1. Hf₂MoFe₃ in R3̄m, No. 166, neutral Fe-on-Hf antisite defect, 24-atom cell: HSE06 (remark: not the ground state) density of states within about 0.4 eV of the Fermi level 0.381 states/eV per atom, spin polarisation near the Fermi level 29.85 %, net spin moment of the cell 28.3 μB, largest spin moment on one atom 3.355 μB
2. Ni₉CuSi₂ in P4/mmm, No. 123: r²SCAN bulk modulus 226 GPa
3. LiCoUS₃ in P2₁/m, No. 11: r²SCAN calculated least direct gap 0.31 eV, calculated band gap with spin-orbit coupling 0.32 eV
4. W₅Co in Cmmm, No. 65, -2.25% uniaxial strain along [100]: r²SCAN net magnetic moment 0.4 μB/atom
5. Mn₃AlC₂ in P6₃/mmc, No. 194: r²SCAN plasma frequency 2.89 eV, rms Fermi velocity 4.39 ×10⁵ m/s, resistivity times mean free path 27.5 ×10⁻¹⁶ Ω m², lowest plasma frequency 0.75 eV, highest plasma frequency 3.50 eV, resistivity times mean free path along best axis 18.8 ×10⁻¹⁶ Ω m²
6. Bi₅As₁₁O₂₃ in P1, No. 1: r2SCAN+rVV10 volume 16 Å³/atom
7. 3C-SiC in F4̄3m, No. 216, H in an interstitial position complexed with a Si-site vacancy: HSE06 (remark: v_Si–H_i(+1) can rearrange into a lower defect; v_Si–H_i can rearrange into a lower defect; v_Si can rearrange into a lower defect) binding energy (positive if they attract) (v_Si(0) + H_i(+1) → v_Si–H_i(+1)) 2.63 eV
8. Sc2FeAl3 in R-3m: r²SCAN log moment slope with log volume 0.96, hydrostatic bulk modulus 97.4 GPa
9. NaCaLaH₆ in P3, No. 143: HSE06 calculated band gap 4.1 eV
10. NaCaF₃ in Pnma, No. 62: r²SCAN calculated band gap 7.4 eV
11. BeCdZn₂Te₄ in R3m, No. 160: r²SCAN volume 29 Å³/atom
12. TiNb₂S₆ in P3m1, No. 156: r2SCAN+rVV10 calculated band gap 0.0 eV
13. C15H15BrO3 in P21: r2SCAN + SOC valence spin splitting 1 meV, conduction spin splitting 0.00 meV
14. SrYb₂O₄ in Pnma, No. 62: r²SCAN net magnetic moment 0.3 μB/atom
15. MgCdZn2O4 in Cmmm: vdW-DF2 (remark: without LO-TO splitting) highest zone-center phonon frequency 509 cm-1
16. CaLaAg in I4mm, No. 107: r²SCAN volume 32 Å³/atom
17. SrLa₃Al₈ in P3m1, No. 156: r²SCAN plasma frequency 3.13 eV, rms Fermi velocity 3.95 ×10⁵ m/s, resistivity times mean free path 21.8 ×10⁻¹⁶ Ω m², lowest plasma frequency 3.08 eV, highest plasma frequency 3.21 eV, resistivity times mean free path along best axis 21.1 ×10⁻¹⁶ Ω m²
18. C15 ScFe₂: PBEsol largest atomic moment 1.55 μB, magnetisation 0.73 T, size of the spin polarisation at Fermi level 18 %, lead of parallel spins over the best other order 87 meV per magnetic atom; vs measured: ScFe2 (P63/mmc): net moment 0.967 μB/atom (at 4.2 K, by magnetometry)
19. amorphous Ge25Sb18Se57: r2SCAN+rVV10 (remark: a learned potential made the glass) density 4.84 g/cm³
20. Y₂Au₄ZnGa₃ in P4̄m2, No. 115: r²SCAN states at Fermi level with spin-orbit coupling 0.43 per eV per atom
21. CoPtNi₂Si₄ in Amm2, No. 38, Amm2 order with 50% unlike pairs: SG4 volume 12 Å³/atom
22. Pd₃Pb₃Bi₄ in I422, No. 97, no spin: r2SCAN+rVV10 volume 25 Å³/atom
23. Y₂Ag₃BiS₆ (100) surface in C2/m, No. 12, terminated by YAgS₂ over YAgS₂, from the bulk band edges: HSE06 surface ionization energy 5.1 eV
24. YMg14Cu in Amm2: r²SCAN plasma frequency 3.99 eV, rms Fermi velocity 5.56 ×10⁵ m/s, resistivity times mean free path 18.8 ×10⁻¹⁶ Ω m², lowest plasma frequency 2.92 eV, highest plasma frequency 4.59 eV, resistivity times mean free path along best axis 14.9 ×10⁻¹⁶ Ω m²
25. LaAuGaAl₂ in Imm2, No. 44: PBEsol lowest optical phonon at the zone centre (negative if imaginary) 67.60 cm⁻¹, electron-phonon coupling constant λ 0.250, electrons' mean free path at 300 K 13.94 nm
26. Sr₂PtGe₂ in C2/m, No. 12: r²SCAN reflectance (450 nm) 38 %, reflectance (550 nm) 42 %, reflectance (633 nm) 38 %, reflectance (650 nm) 39 %
27. Im3̄m Ta (100) contact to I23 Bi₁₂SiO₂₀ (100), fit 3: r2SCAN+rVV10 with HSE06 band edges (remark: this method failed a lab check: a barrier's change between two metals on one substrate) electron barrier 0.875 eV, hole barrier 2.49 eV
28. ZnInSbSe in R3m: HSE06 calculated band gap 0.2 eV
29. CsGeI₂Br in Cm, No. 8: r2SCAN+rVV10 energy above hull 4 meV/atom, cohesive energy 2.88 eV/atom, density 4.52 g/cm³, formation energy with spin-orbit coupling -1.021 eV/atom
30. MoRu2Ni in P-6m2: HSEsol elastic constant C13 208.9 GPa, elastic constant C33 517.6 GPa, elastic constant C44 111.0 GPa, Poisson's ratio (Hill average) 0.321, longitudinal speed of sound in a polycrystal 6.383 km/s, transverse speed of sound in a polycrystal 3.275 km/s
31. La₃Au₂In₄ in C2/m, No. 12: r²SCAN colour CIELAB (L*) 79, colour CIELAB (a*) 0.00, colour CIELAB (b*) 3, colour CIELAB (C*) 3
32. Sc6C2ON2 in C2/m: r²SCAN plasma frequency 1.35 eV, rms Fermi velocity 2.04 ×10⁵ m/s, resistivity times mean free path 66.1 ×10⁻¹⁶ Ω m², lowest plasma frequency 1.28 eV, highest plasma frequency 1.46 eV, resistivity times mean free path along best axis 51.5 ×10⁻¹⁶ Ω m²